According to r2SCAN meta-GGA, MgInAlTe4 (I-4) (+1% uniaxial strain along [100]) has a theoretical direct band gap of 2.067 eV. At the rSCAN level, CuBC4N4 (P-43m) (+2% biaxial strain in the (110) plane, other dimensions held) shows a theoretical direct band gap of 3.401 eV. According to r2SCAN meta-GGA, Sc3Ga2N5 (I-4m2) (on the lattice of In3Ga2N5) has a theoretical direct band gap of 2.457 eV. At the HLE16 level, MoO3 (P63, hexagonal) ((10-10) in-plane biaxial strain of -1.2%) shows a theoretical direct band gap of 2.437 eV. Experiment gives MoO3 (orthorhombic alpha-MoO3, Pnma) a smallest direct gap of 3.2 eV (nanostructure, diffuse reflectance spectroscopy). According to HISS+SOC, Ag4TiTe4 (I-42m) (-3% biaxial strain in the (110) plane) has a theoretical direct band gap of 1.968 eV, a strain energy per atom of 11.42 meV/atom and a mean biaxial stress (tension positive) of -2.145 GPa. At the HSE06 hybrid DFT level, tetragonal NbO4Y (I41/a, tetragonal) ((001) in-plane biaxial strain of +1.6%) shows a theoretical direct band gap of 5.542 eV. Measurements on unstrained NbO4Y (C2/c) find an optical gap of 4.3 eV (luminescence excitation spectrum). At the PBEsol+D3 level, AgK5O2Se (P4/mmm, tetragonal) (uniaxial strain ε = -2% along [001]) shows a theoretical direct band gap of 1.691 eV. According to HSEsol, KO3Ta (Pm-3m, cubic) (+1% (110) biaxial strain, out-of-plane dimension fixed) has a theoretical direct band gap of 3.976 eV. Measurements on unstrained KO3Ta (Pm-3m) find a smallest direct gap of 4.35 eV (single crystal, spectroscopic ellipsometry). At the r2SCAN+D3(BJ) level, a two-dimensional crystal of HNbS2 (parallel-stacked bilayer, S on top of H) shows a theoretical direct band gap of 2.427 eV. At the r2SCAN meta-GGA level, Al5As3InP3 (P3m1, trigonal) (uniaxial strain ε = -2.25% along [11-20]) shows a theoretical direct band gap of 1.608 eV. At the sX-LDA level, C40 Si2W shows a theoretical direct band gap of 0.946 eV. According to r2SCAN meta-GGA, scheelite-type GeHfO4 (+6.75% shear deformation between [110] and [001]) has a theoretical direct band gap of 4.999 eV. According to HSE06 hybrid DFT, AsCdGe2MgP3 (P1, triclinic) (uniaxial strain ε = +3% along [010]) has a theoretical direct band gap of 1.800 eV. According to HSE06 hybrid DFT, sinoite (N2OSi2) ((001) in-plane biaxial strain of +1.5%) has a theoretical direct band gap of 6.356 eV. At the HSE06 hybrid DFT level, I2Sr (P-62m, hexagonal) shows a theoretical direct band gap of 4.119 eV. According to DFT (PBEsol), Ti3GeO8 (P-4m2) has a theoretical direct band gap of 2.353 eV.